According to PET-OMAD, quasi-harmonic to first order (on a structure that the potential relaxed and DFT didn't), Hf3Si2 (space group P4/mbm) has an average linear thermal expansion coefficient at 300 K (machine-learning potential) of 9.9 10⁻⁶/K, a thermodynamic Grüneisen parameter at 300 K computed with a machine-learned interatomic potential of 1.75, an a-axis CTE at 300 K (MLIP) of 5.4 10⁻⁶/K, a b-axis CTE at 300 K (ML potential) of 5.4 10⁻⁶/K and an αc (300 K, MLIP) of 18.9 10⁻⁶/K.
At the DFT-PBE level, PrTiO2N (space group Pna21) shows an atomic volume of 12.4 Å³/atom.
At the PBE+D3(BJ) level, a 2D sheet of VSSe (parallel-stacked bilayer, Se on top of S) shows a DOS near EF (about ±0.2 eV) of 0.605 states/eV per atom, a spin polarization near the Fermi level of 0.00 % and a largest local magnetic moment (spin contribution) of 0.514 μ_B.
Experiment gives MnO2 (P42/mnm) a volume of 9.26 Å³/atom (diffraction). According to r2SCAN+rVV10, CdI2-type manganese dioxide has an atomic volume of 10.4 Å³/atom.
According to DFT-r2SCAN, LiIrBeAl (space group F-43m) has an electrical resistivity due to phonon scattering at 300 K in the direction of highest conductivity, calculated with r²SCAN of 9.49 μΩ·cm, a ratio of the largest to the smallest principal resistivity calculated with r2SCAN of 1, a r2SCAN electron-phonon resistivity at 77 K in the Ziman approximation of 1.32 μΩ·cm, a r2SCAN phonon-limited TCR at 300 K of 0.39 % per K, an electron transport lifetime τtr at 300 K (Drude model, r2SCAN) of 8.6 fs and a Drude plasma frequency calculated with r2SCAN of 7.74 eV.
According to DFT-r2SCAN, Ag2AuGe (space group F-43m) has an enthalpy of formation of 0.10 eV per atom.
At the DFT-r2SCAN level, La5Cu4P4O4Cl2 (space group I4/mmm) shows a D_calc of 5.94 g/cm³, a ΔE vs. competing phases of 2 meV atom⁻¹, a cohesive energy Ec of 5.48 eV per atom and a DOS(EF) of 0.22 per eV per atom.
At the DFT-PBE level, La2CuNSe2 (space group Ibam) shows a D_calc of 5.77 g/cm³, a ΔE vs. competing phases of 106 meV atom⁻¹ and a cohesive energy Ec of 5.15 eV per atom.